## Te2Ir (C2, 48 atoms per cell, 100 K, diffraction)
Experimental results
volume of the conventional unit cell: 1140 Å³

## CuHCIN (Pnma, 60 atoms per cell, 150 K, diffraction)
Experimental results
volume of the conventional unit cell: 1060 Å³

## Rb2LiAsO4 (Cmc21, 32 atoms per cell, diffraction)
Experimental results
volume of the conventional unit cell: 540 Å³

## RuO2 (rutile, P42/mnm, Z = 2, Guinier X-ray diffraction)
Experimental results
volume of the conventional unit cell: 63 Å³

## Na3Fe2Se4 (Pnma, Z = 4, diffraction)
Experimental results
volume of the conventional unit cell: 844 Å³

## AlP (cubic, F-43m, 8 atoms per cell)
Experimental results
volume of the conventional unit cell: 163 Å³

## Mg3Nd (probably Fe3Al type (D0_3), Fm-3m, 16 atoms per cell, originally reported as B32 structure)
Experimental results
volume of the conventional unit cell: 407 Å³

## B2S3 (P21/c, 40 atoms per cell, diffraction)
Experimental results
volume of the conventional unit cell: 802 Å³

## K2PtCl6 (cubic, Fm-3m, 36 atoms per cell)
Experimental results
volume of the conventional unit cell: 927 Å³

## V2GeC (P63/mmc, 8 atoms per cell, powder XRD)
Experimental results
volume of the conventional unit cell: 96 Å³

## LaFeO3 (orthorhombic perovskite, Pnma, Z = 4, 300 K, Pnma setting, neutron powder diffraction)
Experimental results
volume of the conventional unit cell: 243 Å³

## SiO2 (P3221, 9 atoms per cell, diffraction)
Experimental results
volume of the conventional unit cell: 117 Å³

## PrBi2IO4 (P4/mmm, 8 atoms per cell, diffraction)
Experimental results
volume of the conventional unit cell: 152 Å³

## CuPC2O8 (Pbca, Z = 8, diffraction)
Experimental results
volume of the conventional unit cell: 1470 Å³

## KInS2 (α-NaFeO2 type, R-3m, hexagonal axes, 12 atoms per cell, normal conditions, quenched high-pressure phase)
Experimental results
volume of the conventional unit cell: 283 Å³

## C14H14Cl2N2O4Pt (C2/c, 148 atoms per cell, 150 K, diffraction)
Experimental results
volume of the conventional unit cell: 1630 Å³

## MoNiP (ordered Fe2P (C22) type, P-62m, Z = 3, X-ray diffraction)
Experimental results
volume of the conventional unit cell: 110 Å³

## C3H4ON4 (P21/c, 48 atoms per cell, 298 K, diffraction)
Experimental results
volume of the conventional unit cell: 455 Å³

## Mo (bcc, Im-3m, 2 atoms per cell, 293 K)
Experimental results
volume of the conventional unit cell: 31 Å³

## Cu2Mo3Se4 (P-1, 18 atoms per cell, 173 K, diffraction)
Experimental results
volume of the conventional unit cell: 329 Å³

## GeIr (Pnma, 8 atoms per cell, diffraction)
Experimental results
volume of the conventional unit cell: 123 Å³

## Y2CI2 (P-3m1, 5 atoms per cell)
Experimental results
volume of the conventional unit cell: 139 Å³

## Cu2O (Pn-3m, Z = 2, diffraction)
Experimental results
volume of the conventional unit cell: 77 Å³

## Ba2RuO4 (I4/mmm, 14 atoms per cell, powder, X-ray diffraction)
Experimental results
volume of the conventional unit cell: 214 Å³

## NaDySe2 (α-NaFeO2 type, R-3m, Z = 3, hexagonal axes)
Experimental results
volume of the conventional unit cell: 307 Å³

## KAlSiO4 (trigonal kalsilite, stuffed tridymite type, P31c, Z = 2, diffraction)
Experimental results
volume of the conventional unit cell: 201 Å³

## CdTl2SiTe4 (tetragonal, I-42m, 16 atoms per cell)
Experimental results
volume of the conventional unit cell: 497 Å³

## GdCo2Cu3 (P6/mmm, 6 atoms per cell)
Experimental results
volume of the conventional unit cell: 88 Å³

## H2C5N2F4 (P21/c, Z = 4, 296 K, diffraction)
Experimental results
volume of the conventional unit cell: 604 Å³

## NdOs4B4 (NdCo4B4 type, P42/n, 18 atoms per cell)
Experimental results
volume of the conventional unit cell: 229 Å³

## ThMo2Si2C (tetragonal CeCr2Si2C-type, P4/mmm, 6 atoms per cell, 300 K, powder XRD)
Experimental results
volume of the conventional unit cell: 96 Å³

## NdAgSb2 (P4/nmm, Z = 2, polycrystal, quoted from Sologub et al.)
Experimental results
volume of the conventional unit cell: 200 Å³